DFT results

Task: estimate the DFT-PBEsol result for CsCo4P3 in P4mm.
Answer: cell volume per atom 15.9 A^3/atom

Q: What does r2SCAN+rVV10 give for Mg6Zr4As3Se7 in P-3m1?
A: The cell volume per atom is 20.3 A^3/atom.

Measurements on Li2S (Fm-3m) at ambient pressure find a volume of 15.62 Å³/atom (diffraction).
Q: What does DFT-PBEsol give for cubic Li2S (at 1.5 GPa)?
A: The cell volume per atom is 14.6 A^3/atom.

Q: What does PBE+D3(BJ) give for SnPb3I8 in P-3m1?
A: The cell volume per atom is 41.4 A^3/atom.

Q: What does DFT-PBE give for MoPt3 in P6_3/mmc?
A: The cell volume per atom is 15.6 A^3/atom.

Q: What does r2SCAN+rVV10 give for PtBrCl2 in C2/m?
A: The cell volume per atom is 24.4 A^3/atom.

Experimentally, LuH2 (Fm-3m) has a volume of 10.62 Å³/atom (diffraction).
Q: What does DFT-PBE give for fluorite-type LuH2?
A: The cell volume per atom is 10.5 A^3/atom.

Task: estimate the r2SCAN+D4 result for GeHCl3 in Pnma.
Answer: cell volume per atom 24.8 A^3/atom

Q: What does r2SCAN+U give for Sr2FeSbO6 in I4/m?
A: The cell volume per atom is 12.5 A^3/atom.

As measured, unstrained InP (F-43m) has a volume of 25.41 Å³/atom (diffraction).
Task: estimate the DFT (LDA) result for InP (uniaxial strain ε = -1% along [111]).
Answer: cell volume per atom 25.0 A^3/atom

Q: What does r2SCAN+rVV10 give for RbNbSe2S in Cmc2_1?
A: The cell volume per atom is 27.5 A^3/atom.

In experiments on Li4MoO5 (P-1), the volume is 8.91 Å³/atom (diffraction).
Q: What does DFT-HSE06 give for Li4MoO5 in P-1?
A: The cell volume per atom is 8.8 A^3/atom.

Task: estimate the DFT-r2SCAN result for GeNb2O7 in C2.
Answer: cell volume per atom 12.6 A^3/atom

Q: What does DFT-PBEsol give for ordered Sc0.75Al0.25N in I4/mmm?
A: The cell volume per atom is 10.6 A^3/atom.

Q: What does DFT-r2SCAN give for ZrNbB4 in P6/mmm?
A: The cell volume per atom is 9.7 A^3/atom.

Q: What does DFT-r2SCAN give for Y2Zn2In in P4/mbm?
A: The cell volume per atom is 22.7 A^3/atom.